* orthorhombic intermetallic Mg<sub>2</sub>Hf<sub>3</sub>Zr<sub>2</sub> (Cmmm): r²SCAN Hf 5d PDOS at E<sub>F</sub> (states/eV/Hf atom) 0.86, Zr 4d PDOS at E<sub>F</sub> (states/eV/Zr atom) 0.82
* orthorhombic intermetallic V<sub>3</sub>Ru (Cmcm), (001) surface plane, 10.4 Å thick: HSE03 E<sub>vac</sub> − E<sub>F</sub> 4.65 eV
* monoclinic InBi<sub>2</sub>S<sub>4</sub>F (C2/m), valence-band holes: HSE06 + spin-orbit coupling Seebeck coefficient at 300 K and a carrier concentration of 1e+18 cm⁻³ 648 uV/K, Seebeck coefficient at 300 K and a carrier concentration of 1e+19 cm⁻³ 451 uV/K, Seebeck coefficient at 300 K and a carrier concentration of 1e+20 cm⁻³ 260 uV/K, Seebeck coefficient at 300 K and a carrier concentration of 1e+21 cm⁻³ 95 uV/K
* rhombohedral Sb<sub>2</sub>Se<sub>2</sub>Te (R-3m), under uniaxial strain of -2% in the [11-20] direction: HSE06+D3(BJ) computed lowest direct band-gap energy E<sub>dir</sub> 0.482 eV, strain-induced change in total energy 2.483 meV per atom, axial stress under uniaxial loading (tensile positive) -1.447 GPa
* hexagonal intermetallic TiTaAl (P6<sub>3</sub>/mmc): GGA-PBEsol electronic density of states near the Fermi level (within about 0.2 eV) 0.409 states/eV per atom, G<sub>Hill</sub> 90.62 GPa, Hill-averaged Young's modulus 227.9 GPa, elastic tensor component C<sub>11</sub> 289.6 GPa, elastic tensor component C<sub>12</sub> 106.6 GPa, elastic tensor component C<sub>13</sub> 69.07 GPa
* YZn3 (Pnma): r²SCAN CIELAB lightness 78, CIELAB red-green coordinate a* 3, b* coordinate in CIELAB colour space -1, CIELAB chroma 3
* triclinic intermetallic Mn<sub>7</sub>Al<sub>12</sub> (P-1): r²SCAN electronic DOS at the Fermi energy 0.47 per eV per atom
* Na2UF6 (P-3), (11-20) surface, ending in half a plane of F over half a plane of F and F, from the bulk band edges: r²SCAN+U surface ionisation energy 6.35 eV
* tetragonal B<sub>5</sub>H<sub>9</sub> (I4mm): MN15-L median optical excitation energy 10.15 eV
* triclinic CrVP<sub>4</sub>O<sub>14</sub> (P1): r²SCAN+U stiffness matrix element C<sub>24</sub> -2.3 GPa, stiffness matrix element C<sub>25</sub> -4.4 GPa, stiffness matrix element C<sub>26</sub> 19.2 GPa, stiffness matrix element C<sub>34</sub> -2.5 GPa, stiffness matrix element C<sub>35</sub> -4.7 GPa, stiffness matrix element C<sub>36</sub> 31.0 GPa
* Rb3KO2 (P-4m2): SCAN formation enthalpy -1.13 eV/atom
* hexagonal V<sub>2</sub>AlC (0001)/cubic CaO (100) interface: r²SCAN+rVV10 (remark: this method failed a lab check: work of separation) W<sub>sep</sub> 1.01 J/m^2
* tetragonal rubidium sodium osmium oxide RbNaOsO<sub>4</sub> (I-4): HSE computed band-gap energy 2.59 eV
* cubic aluminum arsenide AlAs (F-43m), Ca hopping between interstitial positions, zinc-blende, charge state +2: HSE migration barrier for 3D diffusion 1.51 eV
* rhombohedral strontium molybdenum telluride SrMo<sub>6</sub>Te<sub>8</sub> (R-3): r²SCAN+rVV10 volume 25.5 Å³ per atom
* W0.75Cr0.25Te2 (P63/mmc), random alloy: r²SCAN+rVV10 average magnitude of the local Cr spin moment (atomic spheres) 2.51 Bohr magnetons
* hexagonal barium molybdenum selenide BaMoSe<sub>3</sub> (P6<sub>3</sub>/mmc), at 4 GPa: PBEsol+DMFT highest long-lived on-site d-electron moment in the paramagnetic (PM) phase 1.202 Bohr magnetons, largest instantaneous d-shell magnetic moment 2.069 Bohr magnetons, ratio of the quasiparticle effective mass to the band mass 2.651
* tetragonal intermetallic Ba<sub>2</sub>Zn<sub>3</sub>Al<sub>5</sub> (P-4m2): r²SCAN electronic DOS at the Fermi energy 0.45 per eV per atom
* trigonal La<sub>2</sub>O<sub>3</sub> (0001)/orthorhombic RuGa<sub>2</sub> (001) interface: r²SCAN+rVV10 with HSE06 band edges valence band offset ΔE<sub>v</sub> (positive if lower in RuGa<sub>2</sub>) -3.13 eV, conduction band offset ΔE<sub>c</sub> (positive if lower in RuGa<sub>2</sub>) 1.55 eV
* YAl2BN4 (P2/m): SCAN average electron effective mass 0.44 mₑ
* triclinic C<sub>26</sub>H<sub>14</sub>Cl<sub>2</sub>N<sub>2</sub>O<sub>4</sub> (P-1): r²SCAN+rVV10 B<sub>0</sub> 25 GPa
* monoclinic sodium praseodymium osmium oxide NaPr<sub>2</sub>OsO<sub>6</sub> (P2<sub>1</sub>/c): r²SCAN θ<sub>CW</sub> without 4f moments -75 K
* cubic copper titanium telluride Cu<sub>4</sub>TiTe<sub>4</sub> (P-43m): HSE computed smallest direct gap 1.72 eV, bandgap calculated with spin–orbit coupling (SOC) 1.55 eV
* orthorhombic cobalt boride Co<sub>2</sub>B (Pnma), (100) surface plane, outermost layer Co, subsurface Co: r²SCAN E<sub>vac</sub> − E<sub>F</sub> 4.49 eV
* tetragonal strontium tin antimonide Sr<sub>3</sub>Sn<sub>4</sub>Sb (I4/mcm): r²SCAN average partial charge on strontium by Bader partitioning 1.38 e, average partial charge on tin by Bader partitioning -0.63 e, average partial charge on antimony by Bader partitioning -1.61 e
* hexagonal intermetallic Nb<sub>2</sub>Fe<sub>3</sub>Ir (P6<sub>3</sub>/mmc): r²SCAN DOS(E<sub>F</sub>) (with SOC) 0.89 per eV per atom, E<sub>coh</sub> (SOC) 5.70 eV/atom
* intermetallic Ti<sub>5</sub>Ru<sub>3</sub>, (110) surface slab, thickness t ≈ 9 Å: HISS E<sub>vac</sub> − E<sub>F</sub> 4.50 eV
* cubic rubidium tantalum iodide RbTaI<sub>6</sub> (F-43m): HSE computed smallest direct gap 1.59 eV, bandgap calculated with spin–orbit coupling (SOC) 1.36 eV, computed direct gap E<sub>g</sub>,dir with spin-orbit coupling included 1.36 eV
* monoclinic intermetallic Ba<sub>3</sub>Sr<sub>7</sub>Ca<sub>2</sub> (P2/m): r²SCAN electronic DOS at the Fermi energy 0.83 per eV per atom
* NdB4 (P4/mbm): BEEF-vdW formation enthalpy -0.57 eV/atom; vs experimental value: formation enthalpy -266 kJ/mol, or -0.552 eV per atom (at 298 K)
* monoclinic potassium cadmium plutonium sulfide K<sub>2</sub>CdPuS<sub>4</sub> (P2/m): r²SCAN+rVV10 shifted to the HSE06 gap refractive index extrapolated to infinite wavelength 2.38, high-frequency dielectric constant ε<sub>∞</sub> 5.68, index of refraction at 589 nm 2.23, optical anisotropy Δn in the long-wavelength limit 0.282, birefringence Δn at 589 nm 0.190, threshold energy for direct absorption of 1 per micrometer 1.61 eV
* glassy In–Ge–Se (6 at.% In, 5 at.% Ge and 89 at.% Se): r²SCAN+rVV10 (remark: a learned potential made the glass; this method failed its lab check; its conductivities tend to be low) vibrational thermal conductivity at 600 K in the Allen–Feldman model 0.136 W m-1 K-1